{"formula": "GdNi5 (Zn5Ca type, P6/mmm, 6 atoms per cell)", "source": "experimental", "volume of the unit cell": "83.1 Å³, or 13.85 Å³ per atom"}
{"formula": "ZnCu2GeTe4 (I-42m, 16 atoms per cell, powder X-ray diffraction)", "source": "experimental", "volume of the unit cell": "428.9 Å³, or 26.81 Å³ per atom"}